First-principles data

tetragonal As4BaCd2Mn4Sr2 (space group I4/mmm, tetragonal) | r2SCAN meta-GGA | max. atomic moment: 3.89 μ_B | saturation magnetization: 0.00 T | absolute spin polarisation at the Fermi level: 0.00 % | energy change from FM to the most stable non-FM ordering: -379 meV per magnetic atom
orthorhombic LaGaO3 (space group Pnma), (100) surface | r2SCAN meta-GGA | surface formation energy: 1.31 J m⁻²
Mg3Ga2Al (space group Ibam) | r2SCAN meta-GGA | avg. Bader charge (Mg): 1.49 e | avg. Bader charge (Ga): -2.46 e | avg. Bader charge (Al): 0.43 e
orthorhombic La2OTe2 (space group Ibam, orthorhombic) | HSE06 with spin–orbit coupling | intrinsic σ/τ along c at room temperature: 1.8e-05 ×10¹⁸ per Ω m s | intrinsic σ/τ along c at 600 K: 0.014 ×10¹⁸ per Ω m s | intrinsic σ/τ along c at 900 K: 0.17 ×10¹⁸ per Ω m s
tetragonal Au2In (space group I4/mcm, tetragonal) | MS-PBEl | computed bandgap: 0.00 eV
zinc-blende GeSi (space group F-43m, cubic), carbon–vacancy defect pair (CSi–VGe), an ordered alloy | r2SCAN meta-GGA (remark: C_Si–v_Ge(-1) can rearrange into a lower defect; C_Si–v_Ge(-2) can rearrange into a lower defect) | E(-1/-2) - E_VBM: 0.67 eV
Hf(10-11) [P63/mmc]/Na(100) [Im-3m] stack | r2SCAN+rVV10 | work of separation: 1.23 J m⁻² | shortest interatomic distance across the interface: 3.20 Å | work function difference (Hf minus Na): 1.49 eV
YSc2ZrTiN5 (space group R3m), spin-orbit: if heavy | r2SCAN with the coupling to phonons | Sommerfeld coefficient γ (r2SCAN, SOC-corrected where applicable): 8.80 mJ/(mol K²)
monoclinic Gd2O7Si2 (space group C2/m, monoclinic), at 300 K | r2SCAN meta-GGA | cutoff frequency for 50% of the phonon heat transport in 100 nm grains: 79 cm^-1 | cutoff frequency for 90% of the phonon heat transport in 100 nm grains: 324 cm^-1
tetragonal Au3BeSr (space group P4/nmm, tetragonal) | r2SCAN meta-GGA | partial DOS of Sr 4d states at EF per eV and Sr atom: 0.28 | partial DOS of Au 5d states at EF per eV and Au atom: 0.059
Mo3Mg (space group Pm-3n) | DFT (PBEsol) | bulk modulus K: 203 GPa
orthorhombic Au2S2SeSn (space group Cmc21, orthorhombic) | r2SCAN meta-GGA (remark: doubtful: the result may have an error that comes from the set-up or the analysis) | mean κ_lat (T = 300 K): 0.811 W/m-K | average κL at room temperature (isotopically pure): 0.815 W/m-K
ScTi2Co3 (space group P4/mmm) | r2SCAN meta-GGA | magnetization M: 0.34 μ_B/atom
WRh5Zn4 (space group P4/mmm) | r2SCAN meta-GGA | average atomic basin volume of tungsten from Bader analysis: 14.0 Å³ | average atomic basin volume of rhodium from Bader analysis: 16.0 Å³ | average atomic basin volume of zinc from Bader analysis: 10.4 Å³
triclinic CuF6Sn (space group P-1, triclinic) | r2SCAN+U | average volume per atom: 13.1 Å3/atom; vs experimental value: volume 13.44 Å³/atom (diffraction)
tetragonal InPd2W (space group P4/mmm, tetragonal) | HSE06 hybrid DFT | lowest q = 0 optical phonon frequency ν_opt (minus sign if imaginary): 88.68 cm^-1
brannerite-type O6V2Zn (space group C2/m, monoclinic), holmium substituting for zinc (Ho_{Zn}), in the growth that favours it most | r2SCAN with HSE06 band edges (remark: further charges may be stable) | formation energy (EF = Eg/2): 0.18 eV
monoclinic BBiNi2O10P2 (space group P21/m, monoclinic), neutral oxygen vacancy (VO), site 4f at 0.43 0.05 0.18, O-rich | r2SCAN+U | change in total magnetic moment: 0.0 μ_B
tetragonal N2NiSr2 (space group I4/mmm, tetragonal) | r2SCAN meta-GGA | hydrostatic pressure coefficient of the energy gap: -1.9 meV/GPa | computed volume deformation potential of the band gap aV: 0.15 eV | computed direct-gap volume deformation potential aV: 0.16 eV | relative change in magnetic moment per unit volumetric strain, (dM/M)/(dV/V): 0.17 | K: 76.5 GPa
tetragonal CoGe2IrLa (space group I-4m2, tetragonal) | DFT (PBEsol) | (ρλ)_ab: 26.15 10⁻¹⁶ Ω m² | out-of-plane (c-axis) ρλ product: 9.875 10⁻¹⁶ Ω m² | Poisson's ratio (Voigt–Reuss–Hill average): 0.265 | polycrystalline longitudinal sound velocity: 4.820 km/s | vt (polycrystal): 2.726 km/s | Debye temperature ΘD from the average sound velocity: 347.6 K
monoclinic Hf3S4SeTe (space group Cm, monoclinic), 2D slab, 2 layers | r2SCAN+D3(BJ)-ATM | cleavage energy: 0.25 J m⁻²
(010)-oriented orthorhombic Ca4O10Zr3 surface (space group Pbca, orthorhombic) | r2SCAN meta-GGA | surface formation energy: 1.28 J m⁻²
La4ZrP5 (space group I4) | r2SCAN+rVV10 | avg. Bader charge (La): 1.65 e | avg. Bader charge (Zr): 1.87 e | avg. Bader charge (P): -1.70 e
monoclinic LaN3Ni (space group C2/m, monoclinic) | r2SCAN shifted to the HSE06 gap | refractive index at 589 nm nearly normal to the bc plane: 2.96 | RI at 589 nm (along b): 3.14 | refractive index at 589 nm at 7° to the c axis: 5.05
tetragonal In2SSn (space group I-42d, tetragonal), +1.5% biaxial strain in the (001) plane | SOGGA | lowest q = 0 optical phonon frequency ν_opt (minus sign if imaginary): 35.16 cm^-1
Sr0.125Ca0.875V3O7 (space group Pnma, orthorhombic), configurationally random alloy | r2SCAN+U | average nearest-neighbor distance d(Sr–O): 2.52 Å | average nearest-neighbor distance d(Ca–O): 2.41 Å
triclinic AlGa5Zn4 (space group P-1, triclinic) | r2SCAN meta-GGA | bulk modulus K: 65 GPa
Cd2Sb2O7 (space group Fd-3m) | HSE06 hybrid DFT | computed bandgap: 2.25 eV
hexagonal AsC2Zr3 (space group P63/mmc, hexagonal) | r2SCAN meta-GGA | Drude plasma frequency: 4.13 eV | Fermi velocity vF (rms): 5.54 ×10⁵ m/s | product of resistivity and mean free path: 16.5 ×10⁻¹⁶ Ω m² | lowest Drude plasma frequency: 2.30 eV | maximum plasma frequency: 4.79 eV | electrical resistivity times electron mean free path (ρ·λ) for transport along the best axis: 12.3 ×10⁻¹⁶ Ω m²
cubic C3MoV3 (space group I-43m, cubic) | r2SCAN meta-GGA | average volume per atom: 10.2 Å3/atom
CdV2(P2O7)2 (space group P-1), at 600 K | r2SCAN+U | 100 × F_cubic/F_harmonic at classical thermal displacements: 18 | four-phonon share of heat-carrying phonon scattering in per cent: 23 | 100 × κC/(κP + κC): 47
monoclinic Fe2NaTe4Tl (space group C2, monoclinic) | PET-OMat-S (machine-learned potential) (remark: doubtful: it relaxed to a cell whose proportions differ from the given one's by over 8%) | lowest q = 0 optical phonon frequency ν_opt (minus sign if imaginary): 22.82 cm^-1